BaCoF6Mg (#15) | r2SCAN+U and HSE06 | static dielectric constant 7.2
BeZn7S5Se3 (P3m1) | PBEsol | static dielectric constant 9.2
ordered Hf0.5Zr0.25Ti0.25O2 (#111), biaxially strained by -1% in the (001) plane | PBEsol | static dielectric constant 31.0
AcKSe2 (#166), -3% biaxial (0001) strain at constant perpendicular cell length | r2SCAN | static dielectric constant 10.2
Ga2S4Sr (#70) | r2SCAN | static dielectric constant 8.7; vs measured: static permittivity = 14 (orthorhombic)
Ga6La4O15 (#46) | r2SCAN | static dielectric constant 21.1
YCuOS (P4/nmm) | r2SCAN | static dielectric constant 20.9
HfN2Zn (#122), +2.4% biaxial (001) strain at constant perpendicular cell length | PBEsol | static dielectric constant 12.8
BiInSe3 (#36) | r2SCAN and r2SCAN+rVV10 | static dielectric constant 24.4
AlNaS2 (#5) | r2SCAN | static dielectric constant 4.2
Si14CP12H4 (Cm) | r2SCAN | static dielectric constant 7.5
wurtzite GaN (P63mc), +3% biaxial strain in the (10-10) plane | r2SCAN | static dielectric constant 10.7; vs measured: unstrained GaN (hexagonal, P63mc): static permittivity = 9 (298 K)
In2O3 (#12) | PBEsol (remark: doubtful) | static dielectric constant 23.3
ordered Ba0.5Sr0.5MoO4 (#119) | r2SCAN | static dielectric constant 7.3; vs measured: Ba0.5Sr0.5MoO4 (alloy, I41/a): static permittivity = 10.58 (95% dense, 295 K, dielectric measurement at 5 MHz)
F6VZr (#225) | r2SCAN+U and HSE06 | static dielectric constant 4.5
ordered Ba0.2Ca0.8Se (#12) | r2SCAN and r2SCAN+rVV10 | static dielectric constant 11.7
Ba3CaSb2O9 (P-3m1) | r2SCAN | static dielectric constant 22.8
Li2BaHfO4 (I-42m) | PBEsol | static dielectric constant 10.7
HfN2OTi (#107), biaxially strained by -1.6% in the (110) plane | BLYP+U | static dielectric constant 22.7
Mg3Cd2HgS6 (C2/m) | PBEsol | static dielectric constant 8.9
Tl5Se2I (I4/mcm) | r2SCAN and r2SCAN+rVV10 | static dielectric constant 33.7
Ba6STe5 (#12) | r2SCAN and r2SCAN+rVV10 | static dielectric constant 12.1
Cr3O12Y2 (#70) | r2SCAN+U | static dielectric constant 9.7
RaZr6O13 (P-1) | r2SCANh | static dielectric constant 24.5
ordered BaSe0.75Te0.25 (#139), uniaxial strain ε = -0.5% along [110] | r2SCAN | static dielectric constant 13.0
ordered In0.5Ga0.25Al0.25Se (#5) | PBEsol | static dielectric constant 26.5
C4H14F5N2Sc (#72) | r2SCAN and r2SCAN+rVV10 | static dielectric constant 6.0
vacancy-ordered double perovskite Br6Cs2Zr | r2SCAN | static dielectric constant 6.6
SrCaZnSb2 (Cmc21) | r2SCAN and r2SCAN+rVV10 | static dielectric constant 17.8
LiRbSe2Zn (#119) | PBEsol | static dielectric constant 10.3
CdRb2Se2SiTe2 (#42) | r2SCANh | static dielectric constant 8.3
Ba2Na2O2S4U (#2), biaxially strained by +4.5% in the (001) plane | r2SCAN | static dielectric constant 12.0